Crystal & Space group & measured & Theory & Cell volume per atom [A^3/atom] \\
\hline
LiYF4 (lithium yttrium fluoride) & P4/nbm, No. 125 & LiYF4 (I41/a): volume 11.93 Å³/atom (diffraction) & r2SCAN & 12 \\
Mg2Ni6Ga5 & Pm-3, No. 200 & - & r2SCAN & 13 \\